monoclinic CoF3 (C2/c, No. 15)
functional: PBE+U
formation energy from the elements: -2.15 eV/atom
observed: CoF3 (R-3c): formation enthalpy -185 kcal/mol, or -2.01 eV/atom (298 K)

triclinic Na3Th(PO4)(P2O7) (P-1, No. 2)
functional: r²SCAN
electronic dielectric constant: 2.73
minimum optical vibrational frequency: 48 1/cm
highest zone-centre vibrational frequency including the LO shift: 1235 1/cm
1/ε_∞ − 1/ε_0: 0.277

Cs2K8U5O20 (I4/mmm)
functional: r2SCAN+rVV10
remark: without LO-TO splitting
highest optical phonon frequency at Γ: 785 1/cm

FeCoB2 (Amm2)
functional: PET-OMat-S (machine-learned potential)
formation energy from the elements: -0.36 eV/atom

trigonal Li2HF (P3m1, No. 156)
functional: r²SCAN
ε_s: 5.0

orthorhombic CsZnAsO4 (Pna2_1, No. 33)
functional: r2SCAN+rVV10
formation energy from the elements: -1.77 eV/atom

BaZnPF (P4/nmm)
functional: HSE
computed direct band gap: 1.24 eV
calculated density: 5.11 g/cm³
ΔE vs. competing phases: -8 meV/atom

CaF2 (Fm-3m), -3% biaxial strain in the (001) plane
functional: GGA-PBE
volume: 13.4 Å3/atom
observed: unstrained CaF2 (Fm-3m): volume 13.59 Å³/atom (diffraction)

tetragonal ordered HgSe0.5S0.5 (P-4m2, No. 115)
functional: GGA-PBEsol
calculated density: 7.810 g/cm³
avg. NN distance r_NN: 2.584 angstrom
avg. distance from S to its 4 NNs: 2.563 angstrom
avg. distance from Se to its 4 NNs: 2.649 angstrom

triclinic NbOBr2 (P-1, No. 2)
functional: rev-vdW-DF2
calculated density: 4.85 g/cm³
ΔE vs. competing phases: -39 meV/atom

GaAlN2 (P3m1), -1.6% biaxial strain in the (0001) plane
functional: GW (G0W0 from LDA)
computed energy gap: 4.24 eV

β-MoB
functional: GGA-PBEsol
intrinsic resistivity at 300 K: 12.6 μΩ cm
observed: resistivity 25 μΩ cm (β, 298 K)